- alpha-quartz SiO2 in P3221: PBEsol volume 12.8 Å³ per atom [lab value: volume 12.58 Å³/atom (diffraction)]
- KCu2As4 (potassium copper arsenide) in Fddd: r2SCAN volume 21.7 Å³ per atom
- HfZrSi2 in Amm2: r2SCAN+rVV10 volume 17.1 Å³ per atom
- ordered Si0.5Sn0.5 in P3m1: GFN1-xTB (tight binding) volume 27.5 Å³ per atom
- B2 RuAl in Pm-3m, +1.6% biaxial strain in the (001) plane: PBEsol volume 13.4 Å³ per atom [lab value: unstrained RuAl (Pm-3m): volume 13.39 Å³/atom (diffraction)]
- KCeNi2As2 (potassium cerium nickel arsenide) in P-3m1: r2SCAN volume 21.4 Å³ per atom
- BaLa2Mn4Si4 (barium lanthanum manganese silicide) in I4/mmm: r2SCAN volume 22.0 Å³ per atom
- tetragonal PbTiO3, -0.8% biaxial strain in the (001) plane: PBEsol volume 12.9 Å³ per atom [lab value: unstrained PbTiO3 (P4mm): volume 12.68 Å³/atom (298 K, diffraction)]
- mackinawite (FeS) in P4/nmm: r2SCAN+rVV10 volume 18.4 Å³ per atom [lab value: volume 16.98 Å³/atom (diffraction)]
- PuAsSe in P4/nmm: HSE06 volume 23.1 Å³ per atom
- BiIrF6 (bismuth iridium fluoride) in R-3m: r2SCAN volume 12.3 Å³ per atom
- La3RuI3 in P21/m: PBE volume 38.2 Å³ per atom [lab value: volume 36.19 Å³/atom (293 K, diffraction)]